## Ca2AlVO6 (C2/m)
r2SCAN results
remark: without LO-TO splitting
highest phonon wavenumber at q = 0 (without LO–TO splitting): 840 cm⁻¹

## wurtzite CdTe, -0.5% uniaxial strain parallel to [0001]
r2SCAN results
remark: without LO-TO splitting
highest phonon wavenumber at q = 0 (without LO–TO splitting): 144 cm⁻¹
experiment: unstrained CdTe (F-43m): highest zone-centre phonon = 141 cm⁻¹ (Raman scattering)

## PdPtNi2Ge2 (P4mm)
SevenNet-0 (machine-learned potential) results
remark: without LO-TO splitting
highest phonon wavenumber at q = 0 (without LO–TO splitting): 268 cm⁻¹

## GaInF4 (C2/c)
PET-MAD-S 1.6 (machine-learned potential) results
remark: without LO-TO splitting
highest phonon wavenumber at q = 0 (without LO–TO splitting): 593 cm⁻¹

## MgY2Se4 (R-3m)
r2SCAN+D3(BJ) results
remark: without LO-TO splitting
highest phonon wavenumber at q = 0 (without LO–TO splitting): 275 cm⁻¹

## WRuIr2 (I-4m2), using the WRuNi2 cell parameters
r2SCAN results
remark: without LO-TO splitting
highest phonon wavenumber at q = 0 (without LO–TO splitting): 252 cm⁻¹

## ZrSi2 (Cmcm), +3% uniaxial strain parallel to [100]
PET-OMat-S (machine-learned potential) results
remark: without LO-TO splitting
highest phonon wavenumber at q = 0 (without LO–TO splitting): 411 cm⁻¹

## BaSrMgWO6 (F-43m)
r2SCAN results
remark: without LO-TO splitting
highest phonon wavenumber at q = 0 (without LO–TO splitting): 839 cm⁻¹

## Ni3Cr2O8 (C2221)
PBEsol+U results
remark: without LO-TO splitting
highest phonon wavenumber at q = 0 (without LO–TO splitting): 843 cm⁻¹

## Na2ZnGeTe4 (I-4)
PET-OMat-S (machine-learned potential) results
remark: without LO-TO splitting
highest phonon wavenumber at q = 0 (without LO–TO splitting): 214 cm⁻¹

## RaLaGaTiO6 (R3)
r2SCANh results
remark: without LO-TO splitting
highest phonon wavenumber at q = 0 (without LO–TO splitting): 740 cm⁻¹

## AgSb3S6 (C2/m)
r2SCAN results
remark: without LO-TO splitting
highest phonon wavenumber at q = 0 (without LO–TO splitting): 323 cm⁻¹

## La2Cu3Ge (Pmm2)
PET-MAD-S 1.6 (machine-learned potential) results
remark: without LO-TO splitting
highest phonon wavenumber at q = 0 (without LO–TO splitting): 223 cm⁻¹

## Ba2BiNbO6 (R-3)
r2SCAN results
remark: without LO-TO splitting
highest phonon wavenumber at q = 0 (without LO–TO splitting): 752 cm⁻¹

## 3R-MoS2 (R3m), at 1 GPa
LDA results
remark: without LO-TO splitting
highest phonon wavenumber at q = 0 (without LO–TO splitting): 471 cm⁻¹
experiment: MoS2 (P63/mmc) at ambient pressure: highest zone-centre phonon = 470 cm⁻¹ (300 K, infrared reflectivity)

## NiCr5S8 (P2/m)
r2SCAN results
remark: without LO-TO splitting
highest phonon wavenumber at q = 0 (without LO–TO splitting): 368 cm⁻¹

## SrBaNBr (R-3m)
LDA results
remark: without LO-TO splitting
highest phonon wavenumber at q = 0 (without LO–TO splitting): 441 cm⁻¹

## Sc3PtGa5 (P-62m)
MACE-MPA-0 (machine-learned potential) results
remark: without LO-TO splitting
highest phonon wavenumber at q = 0 (without LO–TO splitting): 220 cm⁻¹

## H2HgNCl (Pmma), +1% uniaxial strain along [010], other dimensions held
r2SCAN+D3(BJ) results
remark: without LO-TO splitting
highest phonon wavenumber at q = 0 (without LO–TO splitting): 3369 cm⁻¹

## LaIr2Al2 (I4/mmm)
PBEsol results
remark: without LO-TO splitting
highest phonon wavenumber at q = 0 (without LO–TO splitting): 379 cm⁻¹

## cubic KTaO3, shear strain of +2.4% between the [001] and [110] directions
rev-vdW-DF2 results
remark: without LO-TO splitting
highest phonon wavenumber at q = 0 (without LO–TO splitting): 541 cm⁻¹
experiment: unstrained KTaO3 (Pm-3m): highest zone-centre phonon = 543 cm⁻¹ (powder, 300 K, infrared reflectivity)

## Ta5V (P4/mmm), +3% uniaxial strain along [110]
r2SCAN results
remark: without LO-TO splitting
highest phonon wavenumber at q = 0 (without LO–TO splitting): 213 cm⁻¹

## ScPd6Te (P4/mmm)
PBEsol results
remark: without LO-TO splitting
highest phonon wavenumber at q = 0 (without LO–TO splitting): 225 cm⁻¹

## LaAg2Al2 (I4/mmm), (110) biaxial strain, ε = +1.5%
PBEsol results
remark: without LO-TO splitting
highest phonon wavenumber at q = 0 (without LO–TO splitting): 327 cm⁻¹